{"compound": "In2Te3", "system": "freestanding sheet", "method": "HSE06", "computed energy band gap [eV]": 0.0}
{"compound": "PbBr2", "space_group": "P-62m", "method": "HSE06", "computed energy band gap [eV]": 3.1, "observed": "PbBr2 (Pnma): band gap = 4.1 eV (8 K, two-photon excitation spectroscopy)"}
{"compound": "NaBF4", "space_group": "P212121", "method": "GW (G0W0 from r²SCAN)", "computed energy band gap [eV]": 13.9}
{"compound": "anti-K2NiF4-type Ca4Bi2O", "method": "HSE06", "computed energy band gap [eV]": 1.4}